monoclinic Ca(HSO₄)₂·H₂O (space group No. 15)
functional: evGW0 from r2SCAN
least direct gap by evGW0: 10.31 eV

rocksalt strontium oxide
functional: evGW0 from PBE
least direct gap by evGW0: 5.88 eV
expt.: smallest direct gap = 5.79 eV (NaCl type, single crystal, 2 K, direct gap at X point)

rhombohedral cesium iodate (space group No. 160)
functional: evGW0 from PBE
least direct gap by evGW0: 5.27 eV
expt.: band gap = 4.2 eV (powder)

triclinic Cs₂Li₂SnO₄ (space group No. 2)
functional: evGW0 from r2SCAN
least direct gap by evGW0: 5.63 eV

BSeBr (space group Cc)
functional: evGW0 from PBE
least direct gap by evGW0: 3.78 eV

monoclinic NaLiNb₂O₆ (space group No. 7)
functional: evGW0 from r2SCAN
least direct gap by evGW0: 5.21 eV

orthorhombic Be₂B₂O₅ (space group No. 33)
functional: evGW0 from r2SCAN
least direct gap by evGW0: 12.23 eV

cubic KCaCoH₆ (space group No. 216)
functional: evGW0 from PBE
least direct gap by evGW0: 3.75 eV